Computed values

compound, symmetry, case, method, remark, result, measured
AlB2N2P, I-4m2, -, SevenNet-0 (machine-learned potential), doubtful: it relaxed to a cell whose proportions differ from the given one's by over 8%, lowest optical phonon at the zone centre (negative if imaginary) 216.2 cm⁻¹, -
RbCoO₂, P4/nmm, pH: 14, "a Pourbaix diagram (r²SCAN+U, with tabulated energies of ions and oxides)", -, "driving force to decompose in water at pH 14 and 1.23 V 0.32 eV per atom; share of its atoms other than O and H that dissolve or leave as gas at pH 14 and 1.23 V 50 %; volume of the solids with oxygen that it turns into at pH 14 and 1.23 V, over its own 0.5", -
PtNiTe2, R3m, "(11-20) surface, 7.8 Å film", LDA, -, surface energy 1.02 J/m2, -
NaYBe₂F₈, I-4, -, HSE06, -, computed least direct gap 10.25 eV; density 3.65 g/cm³; energy above competing phases 30 meV/atom, -
Na2PbF6, P-31m, -, r²SCAN+rVV10, -, computed band gap 4.18 eV, -
B2 RuGa, -, "(110) biaxial strain, ε = +1%", LDA, -, lowest optical phonon at the zone centre (negative if imaginary) 209.3 cm⁻¹, -
SnGeS2, Pmn21, -, r²SCAN+rVV10, -, volume 22.7 Å³/atom, -
PbSnS₂, R3m, in the unit cell of CdSnS₂, optB86b-vdW+U, -, computed band gap 0.00 eV, unstrained PbSnS2 (Pnma): optical gap 1.05 eV